Within r²SCAN, CuInSn4 (space group #15) is found to have a volume per atom of 24.8 Å3/atom.
Within r²SCAN, TiWNi2Si2 (space group P21/m) is found to have a volume per atom of 12.7 Å3/atom.
VOF (space group P41212) was studied in MACE-MPA-0 (machine-learned potential), where its volume per atom equals 11.5 Å3/atom.
KLiNpCl6 (space group #163) was studied in r²SCAN+rVV10, where its volume per atom equals 28.7 Å3/atom.
Within r²SCAN, Ac3MoN5 (space group #140) is found to have a volume per atom of 17.2 Å3/atom.
Within r²SCAN+D3, chromium(II) fluoride (space group #14) (remark: D3 may have made this false) is found to have a volume per atom of 12.8 Å3/atom. Measurements on CrF2 (P21/c) find a volume of 12.96 Å³/atom (diffraction).
Sr5PbSe6 (space group #162) was studied in PBEsol, where its volume per atom equals 30.1 Å3/atom.
Ta5Mo3 (space group #229) was studied in EAM (force field), where its volume per atom equals 17.0 Å3/atom.
SbSe2 (space group #12) (started as C2/m) was studied in rev-vdW-DF2, where its volume per atom equals 27.0 Å3/atom.
Within r²SCAN, Sr4Y2(Se2)(P2Se6)Se4 (space group #2) is found to have a volume per atom of 28.4 Å3/atom.
Ba4SiP (space group #123) was studied in r²SCAN, where its volume per atom equals 40.2 Å3/atom.
In4P2AsSb (space group #82) was studied in LDA, where its volume per atom equals 27.2 Å3/atom.
Within r²SCAN, Ca3Zn2In4 (space group #12) is found to have a volume per atom of 25.0 Å3/atom.
Within r²SCAN, BaCuAl (space group #62) is found to have a volume per atom of 27.6 Å3/atom.
LaCuAl3 (space group #107) was studied in PET-OMat-S (machine-learned potential), where its volume per atom equals 19.8 Å3/atom.
ScIr3B (space group #221) was studied in PBEsol, where its volume per atom equals 13.8 Å3/atom. Experimentally, it has a volume of 12.79 Å³/atom (diffraction).